Calculated properties

Q: What does r²SCAN give for Ag₂Se in Pnma?
A: The atomic volume is 20 A^3/atom.
As measured, Ag2Se (P212121) has a volume of 19.80 Å³/atom (diffraction).

Task: estimate the r²SCAN result for ordered LaAs₀.₅Sb₀.₅ in P4/mmm.
Answer: atomic volume 33 A^3/atom

Task: estimate the r²SCAN+rVV10 result for Rb₂(OH)I in P2₁/m.
Answer: atomic volume 29 A^3/atom

Task: estimate the r²SCAN+U+rVV10 result for RbNiAsBr₆ in P312.
Answer: atomic volume 33 A^3/atom

Task: estimate the r²SCAN result for TlPbCl₃ in Pnma.
Answer: atomic volume 30 A^3/atom

Q: What does r²SCAN give for Al₄SiC₄ in P6₃mc?
A: The atomic volume is 11 A^3/atom.
Experiment gives it a volume of 11.20 Å³/atom (298 K, diffraction).

Q: What does r²SCAN+D3(BJ)-ATM give for LuScAl2O6 in R3?
A: The atomic volume is 10 A^3/atom.

Task: estimate the r²SCAN+rVV10 result for LiTl₃Pa₂Te₆ in C2/m.
Answer: atomic volume 35 A^3/atom

Q: What does HSE give for K₄₀Cu₇GaO₁₆Se₈ in Imm2?
A: The atomic volume is 28 A^3/atom.

Task: estimate the GGA-PBEsol result for Ga₂AlPSb₂ in P3m1 (+1% biaxial strain in the (10-10) plane).
Answer: atomic volume 26 A^3/atom

Task: estimate the LDA result for VTaC in R3m.
Answer: atomic volume 12 A^3/atom

Q: What does r²SCAN give for NaGaGeSeS₃ in P1?
A: The atomic volume is 25 A^3/atom.

Task: estimate the PET-OMat-S (machine-learned potential) result for Sn2Pb2S3Se in Cm.
Answer: atomic volume 27 A^3/atom

Task: estimate the MACE-MPA-0 (machine-learned potential) result for BaCo3Cu2 in P6/mmm.
Answer: atomic volume 16 A^3/atom

Q: What does r²SCAN give for BaPd₂In₃ in Cmcm?
A: The atomic volume is 24 A^3/atom.

Task: estimate the r²SCAN result for monoclinic Ga₂O₃.
Answer: atomic volume 10 A^3/atom
In experiments on it, the volume is 10.44 Å³/atom (273 K, diffraction).

Q: What does r²SCAN give for Ti₆SiC₂ in P6̄?
A: The atomic volume is 13 A^3/atom.

Task: estimate the r²SCAN result for NbRh in Pmma.
Answer: atomic volume 16 A^3/atom
As measured, NbRh (P4/mmm) has a volume of 15.38 Å³/atom (diffraction).

Task: estimate the r²SCAN result for BaWO₃ in Pm3̄m.
Answer: atomic volume 13 A^3/atom

Task: estimate the GGA-PBEsol result for LiFeSn₂O₆ in R3 (remark: not the ground state).
Answer: atomic volume 11 A^3/atom

Q: What does r²SCAN+rVV10 give for CuTiO₂(TeO₃) in P1̄?
A: The atomic volume is 13 A^3/atom.

Task: estimate the HSE result for Ni₅B₂ in Cmmm (no spin).
Answer: atomic volume 9 A^3/atom

Q: What does LDA give for Ba3SrGa4Si4 in P-6m2?
A: The atomic volume is 25 A^3/atom.

Task: estimate the r²SCAN result for NbMoN₂ in Pmmn.
Answer: atomic volume 10 A^3/atom